DFT results

Q: What does r2SCAN+U give for Ni7O8 in P2/m (remark: the magnetic order is undecided)?
A: The largest atomic moment is 1.67 μB, the magnetisation is 0.33 T, the size of the spin polarisation at Fermi level is 100 % and the lead of parallel spins over the best other order is -53 meV per magnetic atom.

Q: What does r2SCAN+U give for Cs2Co2O5 in Cmce, no. 64?
A: The largest atomic moment is 2.78 μB, the magnetisation is 0.00 T and the lead of parallel spins over the best other order is -480 meV per magnetic atom.

Task: estimate the r2SCAN+U result for α-manganese tetrafluoride (remark: the magnetic order is undecided).
Answer: largest atomic moment 2.36 μB, magnetisation 0.00 T and lead of parallel spins over the best other order 0.0 meV per magnetic atom

Task: estimate the PBE result for Fe3Pd2Zn in P-3m1, no. 164.
Answer: largest atomic moment 2.94 μB, magnetisation 1.25 T, size of the spin polarisation at Fermi level 59 % and lead of parallel spins over the best other order 20 meV per magnetic atom

Task: estimate the r2SCAN+U result for K3CoO2(O2) in Pmmm, no. 47 (remark: the magnetic order is undecided).
Answer: largest atomic moment 2.28 μB, magnetisation 0.29 T and lead of parallel spins over the best other order 0.0 meV per magnetic atom

Experiment gives VPO4 (Cmcm) an ordered moment of 0.8 μB (for V, 2 K, neutron powder diffraction).
Task: estimate the r2SCAN+U+rVV10 result for CrVO4-type VPO4 in Cmcm.
Answer: largest atomic moment 1.52 μB, magnetisation 0.00 T and lead of parallel spins over the best other order -25 meV per magnetic atom

Q: What does r2SCAN+U give for Rb2FeO3 in Ama2, no. 40?
A: The largest atomic moment is 3.06 μB, the magnetisation is 0.00 T and the lead of parallel spins over the best other order is -116 meV per magnetic atom.

Task: estimate the r2SCAN+U+rVV10 result for Fe2OCl4 in P-1, no. 2.
Answer: largest atomic moment 3.56 μB, magnetisation 0.00 T and lead of parallel spins over the best other order -198.2 meV per magnetic atom

Task: estimate the r2SCAN+U result for MgCrO2 in C2/m, no. 12.
Answer: largest atomic moment 3.00 μB, magnetisation 0.00 T and lead of parallel spins over the best other order -164 meV per magnetic atom

Task: estimate the r2SCAN+U result for AgCoF4 in Cmmm, no. 65.
Answer: largest atomic moment 3.03 μB, magnetisation 0.00 T and lead of parallel spins over the best other order -7 meV per magnetic atom

Q: What does r2SCAN give for Ag(BF4)F in I-4, no. 82?
A: The largest atomic moment is 0.38 μB, the magnetisation is 0.00 T and the lead of parallel spins over the best other order is -41 meV per magnetic atom.

Q: What does r2SCAN give for NdCrOS in P4/nmm (remark: 4f moments left out)?
A: The largest atomic moment is 3.43 μB, the magnetisation is 0.00 T and the lead of parallel spins over the best other order is -788 meV per magnetic atom.

Q: What does r2SCAN give for MnTcO3 in R-3, no. 148?
A: The largest atomic moment is 3.93 μB, the magnetisation is 0.42 T and the lead of parallel spins over the best other order is -73 meV per magnetic atom.

Q: What does r2SCAN+rVV10 give for Ca5As3 in P6_3/mcm, no. 193?
A: The largest atomic moment is 0.06 μB, the magnetisation is 0.05 T and the size of the spin polarisation at Fermi level is 3 %.

Q: What does r2SCAN give for YMnAl in R-3m, no. 166 (remark: the magnetic order is undecided)?
A: The largest atomic moment is 3.88 μB, the magnetisation is 0.00 T, the size of the spin polarisation at Fermi level is 0.0 % and the lead of parallel spins over the best other order is -151.4 meV per magnetic atom.

Q: What does HSE06 give for BiAlIrO6 in P312, no. 149?
A: The largest atomic moment is 1.15 μB, the magnetisation is 0.00 T and the lead of parallel spins over the best other order is -70 meV per magnetic atom.

Experiment gives FePO4 (Pnma) an ordered moment of 4.15 μB (for Fe, at 2 K, by neutron diffraction, on a powder).
Q: What does r2SCAN+U give for iron phosphate in C222_1, no. 20?
A: The largest atomic moment is 3.86 μB, the magnetisation is 0.00 T and the lead of parallel spins over the best other order is -16.4 meV per magnetic atom.

Task: estimate the r2SCAN+U result for Ca5Mn2O7 in Immm, no. 71.
Answer: largest atomic moment 4.27 μB, magnetisation 0.00 T and lead of parallel spins over the best other order -16 meV per magnetic atom

Task: estimate the r2SCAN result for GdPt2Ge2 in I4/mmm, no. 139.
Answer: largest atomic moment 7.11 μB, magnetisation 0.00 T, size of the spin polarisation at Fermi level 0.0 % and lead of parallel spins over the best other order -5 meV per magnetic atom

Q: What does PBE+U give for α-chromium oxyhydroxide in R3m, no. 160 (remark: the magnetic order is undecided)?
A: The largest atomic moment is 2.49 μB, the magnetisation is 0.97 T and the lead of parallel spins over the best other order is 0.0 meV per magnetic atom.

Q: What does r2SCAN+rVV10 give for Cu2PtCl6 in Pnnm, no. 58?
A: The largest atomic moment is 0.56 μB, the magnetisation is 0.00 T and the lead of parallel spins over the best other order is -7 meV per magnetic atom.

Q: What does r2SCAN give for BaFe4S7 in P1, no. 1?
A: The largest atomic moment is 3.37 μB and the magnetisation is 0.00 T.

Task: estimate the r2SCAN result for Li2TiVO4 in I-4m2, no. 119.
Answer: largest atomic moment 1.69 μB, magnetisation 0.00 T, size of the spin polarisation at Fermi level 0.0 % and lead of parallel spins over the best other order -152 meV per magnetic atom

Task: estimate the r2SCAN result for Fe3Zn in P4/mmm, no. 123.
Answer: largest atomic moment 2.75 μB, magnetisation 1.88 T, size of the spin polarisation at Fermi level 66 % and lead of parallel spins over the best other order 136.8 meV per magnetic atom